Within r2SCAN meta-GGA, Ni2CuGa (space group P4/mmm) is found to have a mean atomic volume of 11.3 Å3/atom.
Cs2Hg3S4 (space group Ibam) was studied in vdW-DF3-opt2, where its mean atomic volume equals 29.2 Å3/atom. In experiments on it, the volume is 29.19 Å³/atom (293 K, diffraction).
ScSb2Se2S2Br (space group C2/m) (under uniaxial strain of +1% in the [010] direction) was studied in rVV10, where its mean atomic volume equals 25.8 Å3/atom.
Within r2SCAN meta-GGA, Zr5InBi3 (space group P6_3/mcm) is found to have a mean atomic volume of 23.1 Å3/atom.
Within r2SCAN meta-GGA, SrCu2TiS4 (space group I222) is found to have a mean atomic volume of 21.2 Å3/atom.
CaCl2-type calcium dibromide was studied in SCAN, where its mean atomic volume equals 32.6 Å3/atom. When CaBr2 (Pnnm) is measured, the volume is 32.74 Å³/atom (diffraction).
Within r2SCAN meta-GGA, Ba2Au3Ga4Bi (space group P-4m2) is found to have a mean atomic volume of 24.2 Å3/atom.
Mg5AuZn2 (space group I4/mcm) was studied in r2SCAN meta-GGA, where its mean atomic volume equals 19.0 Å3/atom.
Within r2SCAN+SOC, MgLa2Li3Al4 (space group P-4m2) is found to have a mean atomic volume of 22.5 Å3/atom.
Ag2CdBr5 (space group Cmcm) was studied in r2SCAN+rVV10, where its mean atomic volume equals 29.7 Å3/atom.
Within DFT (PBEsol), SrTiNiAs2 (space group I-4m2) is found to have a mean atomic volume of 19.5 Å3/atom.
zirconolite (CaZrTi2O7) (space group C2/c) was studied in r2SCAN meta-GGA, where its mean atomic volume equals 11.6 Å3/atom.
BaSrCd2Sb4 (space group P4mm) (1/1 SL) was studied in SG4, where its mean atomic volume equals 29.2 Å3/atom.
CuNi2AuIn2 (space group Cmmm) (under uniaxial strain of -1.5% in the [001] direction) was studied in r2SCAN meta-GGA, where its mean atomic volume equals 16.9 Å3/atom.
Within r2SCAN meta-GGA, ZnGa4 (space group P4/mmm) is found to have a mean atomic volume of 18.5 Å3/atom.
Within r2SCAN+rVV10, K2CeScTe4 (space group P2/m) is found to have a mean atomic volume of 34.9 Å3/atom.
Within r2SCAN+rVV10, TlSn2Te3 (space group Immm) is found to have a mean atomic volume of 31.8 Å3/atom.
Within r2SCAN meta-GGA, AgGe3Te4 (space group Pm) is found to have a mean atomic volume of 26.5 Å3/atom.
V6TaMn (space group Cmmm) was studied in PET-OMat-S (machine-learned potential), where its mean atomic volume equals 13.7 Å3/atom.
Within r2SCAN meta-GGA, HfTi2Tl2C2 (space group R-3m) is found to have a mean atomic volume of 16.2 Å3/atom.
Zn2VN3 (space group Cmc2_1) was studied in r2SCAN+rVV10, where its mean atomic volume equals 11.4 Å3/atom.
Ir4Mn (space group C2/m) (at 2 GPa) was studied in PET-OMat-S (machine-learned potential), where its mean atomic volume equals 14.0 Å3/atom.
VSnO2 (space group R-3m) was studied in HISS, where its mean atomic volume equals 13.5 Å3/atom.
Within r2SCAN meta-GGA, EuPt4Hg (space group F-43m) is found to have a mean atomic volume of 18.5 Å3/atom.